First-principles data

* W<sub>2</sub>RhB<sub>2</sub> (tungsten rhodium boride) (space group P4/mbm): r2SCAN average net Bader charge per W atom 0.97 e, average net Bader charge per Rh atom -0.65 e, average net Bader charge per B atom -0.64 e
* Zr-Pd-In compound ZrPd<sub>2</sub>In (space group P4/mmm): r2SCAN volume 18.4 Å³ per atom
* Ca4LaO(BO3)3 (space group Cm), holes: HSE06 + SOC maximum power factor divided by relaxation time at room temperature 6.1 ×10¹⁰ W/(m K² s), maximum power factor divided by relaxation time at 600 K 11 ×10¹⁰ W/(m K² s), maximum power factor divided by relaxation time at 900 K 12 ×10¹⁰ W/(m K² s)
* C<sub>14</sub>H<sub>14</sub>N<sub>4</sub>O<sub>6</sub> (space group P-1): r²SCAN+rVV10 shifted to the HSE06 gap long-wavelength refractive index 1.78, electronic dielectric constant 3.18, n(589 nm) 1.83, optical birefringence (λ → ∞) 0.397, double refraction for 589 nm light 0.446, V<sub>d</sub> 19
* Zr-In-Sn compound Zr<sub>5</sub>InSn<sub>3</sub> (space group P6<sub>3</sub>/mcm): r2SCAN Zr 4d partial density of states at the Fermi level per eV per Zr atom 0.88, In 5s partial density of states at the Fermi level per eV per In atom 0.010, In 5p partial density of states at the Fermi level per eV per In atom 0.37, Sn 5s partial density of states at the Fermi level per eV per Sn atom 0.011, Sn 5p partial density of states at the Fermi level per eV per Sn atom 0.14
* Lu2S3 (space group Pnma): r²SCAN + SOC hole-band spin splitting 0.00 meV, linear spin-splitting coefficient for holes 0.00 eV Å, spin-orbit-induced spin splitting in the conduction band 0.00 meV, spin-splitting parameter α of the conduction band 0.00 eV Å
* K<sub>3</sub>OsNb<sub>2</sub>O<sub>9</sub> (potassium osmium niobium oxide) (space group P-3m1): r2SCAN shear elastic modulus 124 GPa, Young's modulus 309 GPa
* DyCl<sub>3</sub> (dysprosium chloride) (space group Cmcm): r²SCAN+rVV10 volume 23.5 Å³ per atom; vs measured: volume = 23.97 Å³/atom (diffraction)